Calculated properties

Q: What does r2SCAN give for tetragonal YMg4Pd2 (P42/mnm)?
A: The compression modulus is 64 GPa.

Task: estimate the r2SCAN result for KTa3O6(TeO3)2 (Pbcm).
Answer: energy above the ground-state hull 0.0 meV/atom, crystal binding energy relative to isolated atoms 5.92 eV/atom, ρ_calc 6.59 g/cm3 and ΔEf with SOC -2.395 eV/atom

Q: What does r²SCAN+rVV10 give for monoclinic AgCdAlTe3 (Cm)?
A: The electron effective mass for density of states calculations is 0.14 m0, the effective conduction band density of states (300 K) is 1.3e+18 per cm³, the energy distance from the lowest conduction band to the next is 1.03 eV, the hole effective mass is 0.53 m0, the m*_DOS,h is 1.7 m0 and the effective density of states in the valence band at 300 K is 5.5e+19 per cm³.

Task: estimate the r2SCAN result for rhombohedral CaAu12In6 (R-3).
Answer: mean net atomic charge of Ca from Bader analysis 1.46 e, mean net atomic charge of Au from Bader analysis -0.53 e and mean net atomic charge of In from Bader analysis 0.81 e

Task: estimate the WC result for monoclinic SrMgO4 (C2).
Answer: average volume per atom 12.3 Å^3/atom

Task: estimate the HSEsol result for tetragonal PbMg2O4 (P4122).
Answer: calculated smallest valence-to-conduction band separation at the same k-point 3.09 eV and ρ_calc 6.37 g/cm3

Q: What does r²SCAN+rVV10 give for triclinic Se2S (P1)?
A: The elastic modulus c45 is 1.3 GPa, the elastic modulus c46 is 1.0 GPa and the elastic modulus c56 is 2.1 GPa.

Q: What does r2SCAN give for hexagonal Lu3Rh9Sn3Si2 (P-62m)?
A: The calculated band gap is 0.00 eV.

Q: What does r²SCAN+rVV10 give for triclinic CsHI4 (P-1)?
A: The dNN(H–I) is 1.67 angstrom, the shortest I–I distance is 2.95 angstrom and the dNN(Cs–I) is 3.80 angstrom.

Q: What does r2SCAN give for orthorhombic hafnium monoboride (Cmcm)?
A: The average volume per atom is 12.9 Å^3/atom.

Q: What does r2SCAN give for cubic BaPd4Sn12 (Im-3)?
A: The imaginary part of the interband dielectric function at 0.5 eV is 148, the imaginary part of the interband dielectric function at 0.75 eV is 91, the imaginary part of the interband dielectric function at 1 eV is 57, the imaginary part of the interband dielectric function at 1.25 eV is 37, the imaginary part of the interband dielectric function at 1.5 eV is 28 and the imaginary part of the interband dielectric function at 2 eV is 25.

Task: estimate the r2SCAN result for monoclinic Cu3Au4Ga2 (C2/m).
Answer: CIE 1976 lightness 84, CIELAB a* (+ red, − green) 4, yellowness (b*) 9 and chroma (C*ab) 10

Task: estimate the r2SCAN result for NaAgLiSb (P63mc) (+1% biaxial strain in the (0001) plane) (remark: doubtful).
Answer: lowest zone-centre optic mode frequency (negative when imaginary) 24.71 cm-1

Q: What does r2SCAN give for hexagonal NdRhIn (P-62m)?
A: The neodymium 5d density of states at the Fermi energy per eV per neodymium atom is 0.73, the rhodium 4d density of states at the Fermi energy per eV per rhodium atom is 0.52, the indium 5s density of states at the Fermi energy per eV per indium atom is 0.042 and the indium 5p density of states at the Fermi energy per eV per indium atom is 0.68.

Task: estimate the HSE06 result for MgAlF5·2H2O (Imma).
Answer: ε∞ 1.94, refractive index n 1.39, n_max − n_min 0.034, normal-incidence reflectance below the band gap 0.027 and electronic polarisability 6.79 Å³ per formula unit

Task: estimate the r²SCAN+rVV10 shifted to the HSE06 gap result for monoclinic CuMg5Cl12 (C2/m).
Answer: zero-frequency electronic refractive index 1.71, ε∞ 2.91, refractive index n (λ = 589 nm) 1.73, double refraction at long wavelengths 0.072, Δn(589 nm) 0.088 and reciprocal dispersive power 31

Experimentally, Rh0.8Ru0.2 (alloy, Fm-3m) has a Debye temperature of 454.7 K (calorimetric, adiabatic calorimetry at 1.4-4.2 K).
Q: What does r2SCAN give for RuRh4 (R-3m) (remark: metallic, and in good metals electrons carry most of the heat)?
A: The bulk-to-shear modulus ratio is 1.69, the compressional wave velocity is 6.49 km/s, the shear-wave speed cs is 3.74 km/s, the average acoustic velocity is 4.15 km/s, the Debye temp. is 517 K and the amorphous limit of the lattice thermal conductivity is 1.4 W/m-K.

Task: estimate the r²SCAN with the RPA's correction result for a neutral Pd vacancy defect in hexagonal PrPd3Be2 (P6/mmm).
Answer: RPA-corrected palladium vacancy formation energy 2.87 eV

Task: estimate the r²SCAN+rVV10 shifted to the HSE06 gap result for triclinic C16H18Cl2N2OZn (P-1).
Answer: calculated optical absorption onset relative to Eg 0.06 eV, optical absorption edge at 10 μm⁻¹ (direct transitions only) 2.70 eV, α_dir(589 nm) 0.00 per μm and theoretical maximum power conversion efficiency of a 0.5 μm thick solar cell from direct absorption 7.7 %

Q: What does r2SCAN give for monoclinic GdBi2AuO6 (P2/m) (calculated at 300 K)?
A: The median mean free path of heat-carrying phonons is 37 nm, the median group speed of heat-conducting phonon modes is 2.1 km/s and the median τ of heat-carrying phonons is 16 ps.

Experimentally, VRu (Pm-3m) has a volume of 13.37 Å³/atom (diffraction).
Task: estimate the r2SCAN result for B2 VRu.
Answer: average volume per atom 13.4 Å^3/atom

Q: What does r²SCAN+rVV10 give for tetragonal Sr2CaPd3Bi4 (P-4m2)?
A: The optical reflectivity R at 450 nm is 38 %, the optical reflectivity R at 550 nm is 35 %, the optical reflectivity R at 633 nm is 36 % and the optical reflectivity R at 650 nm is 38 %.

When unstrained MnAl3 (phase not stated) is measured, the band gap is 0 eV (metallic, no gap).
Q: What does PBEsol+SOC give for tetragonal MnAl3 (P42/mnm) (-0.8% (001) biaxial strain)?
A: The calculated band gap is 0.00 eV.

Task: estimate the r²SCAN with HSE06 band edges result for interstitial Ta in B-tantala (under the most favorable growth conditions for the defect) (remark: further charges may be stable).
Answer: ΔHf (EF = E_VBM + Eg/2) -4.91 eV

Task: estimate the r²SCAN with HSE06 band edges result for Au3ScO6 (P-1) (remark: only lower bounds).
Answer: p-type doping limit above the VBM -0.25 eV and EC − EF at the n-type dopability limit 0.13 eV

Q: What does r2SCAN give for Ba2CaReO6 (P-1)?
A: The mean net atomic charge of Ba from Bader analysis is 1.60 e, the mean net atomic charge of Ca from Bader analysis is 1.56 e, the mean net atomic charge of Re from Bader analysis is 2.85 e and the mean net atomic charge of O from Bader analysis is -1.27 e.

Q: What does HSE06 give for a substitutional N impurity at the O site in monoclinic Ba(ClO3)2·H2O (C2/c) (8f site, fractional coordinates 0.12, 0.36, 0.12)?
A: The (+1/0) donor level above the valence band is 1.25 eV, the (+1/0) donor level below the conduction band is 5.85 eV, the (0/-1) acceptor level above the valence band is 2.98 eV and the (0/-1) acceptor level below the conduction band is 4.12 eV.

Q: What does r²SCAN+D3(BJ)-ATM give for cubic PdGaSn (F-43m)?
A: The E_form is -0.40 eV/atom.

Task: estimate the r2SCAN result for monoclinic Ti5Al2 (C2/m).
Answer: largest sphere-integrated spin magnetic moment 0.64 μB

Task: estimate the r²SCAN shifted to the HSE06 gap+SOC result for rhombohedral Rb6CaI8 (R-3).
Answer: zero-frequency electronic refractive index 1.77, ε∞ 3.12, refractive index n (λ = 589 nm) 1.81, double refraction at long wavelengths 0.004, Δn(589 nm) 0.005 and reciprocal dispersive power 25

Q: What does r2SCAN give for Te on P's site next to interstitial H in zinc-blende GaP (F-43m) (remark: Te_P–H_i(+2) is lower with its parts further apart)?
A: The (+2/0) transition level above the valence band is 0.35 eV.

Q: What does r²SCAN+U and HSE06 give for triclinic KNaFeSi4O10 (P-1)?
A: The static εr is 6.0.